{"compound": "orthorhombic Fe₆NiPt", "space_group": "Cmmm", "method": "r²SCAN", "Js [T]": 2.19, "spin polarization ratio at the Fermi level [%]": -49}
{"compound": "NbCo4Ag", "space_group": "F-43m", "method": "r²SCAN", "Js [T]": 0.88, "spin polarization ratio at the Fermi level [%]": -67}
{"compound": "trigonal CoRe₂O₈", "space_group": "P3̄m1", "method": "r2SCAN+U+rVV10", "Js [T]": 0.21, "observed": "saturation moment per atom = 0.1818 μB (powder, 2 K, VSM M-H curve to 9 T)"}
{"compound": "orthorhombic Ru₆ZnGa₅", "space_group": "Cmmm", "method": "r²SCAN", "Js [T]": 0.17, "spin polarization ratio at the Fermi level [%]": -36}
{"compound": "tetragonal MnNiCu₂", "space_group": "I4̄m2", "method": "r²SCAN", "Js [T]": 1.08, "spin polarization ratio at the Fermi level [%]": -13}
{"compound": "rhombohedral VBSe₃", "space_group": "R3̄", "method": "r2SCAN+rVV10", "Js [T]": 0.14, "spin polarization ratio at the Fermi level [%]": 73}
{"compound": "cubic YTiZn₄", "space_group": "F4̄3m", "method": "r²SCAN", "Js [T]": 0.30, "spin polarization ratio at the Fermi level [%]": 8}
{"compound": "cubic Ti₂PtAl", "space_group": "F4̄3m", "method": "r²SCAN", "Js [T]": 0.56, "spin polarization ratio at the Fermi level [%]": 100}
{"compound": "tetragonal CdCoFeF₆", "space_group": "P4₂nm", "method": "r2SCAN+U", "Js [T]": 0.10}
{"compound": "rhombohedral LiMoO₂", "space_group": "R3̄m", "method": "r2SCAN+U", "Js [T]": 0.00, "energy of the lowest non-ferromagnetic order relative to the ferromagnetic state [meV per magnetic atom]": -229}
{"compound": "tetragonal Ag₂CuSiS₄", "space_group": "I4̄", "method": "r²SCAN", "Js [T]": 0.067, "spin polarization ratio at the Fermi level [%]": -42}
{"compound": "tetragonal TiV₅Ga₂", "space_group": "P4̄m2", "method": "r²SCAN", "Js [T]": 0.15, "spin polarization ratio at the Fermi level [%]": -13}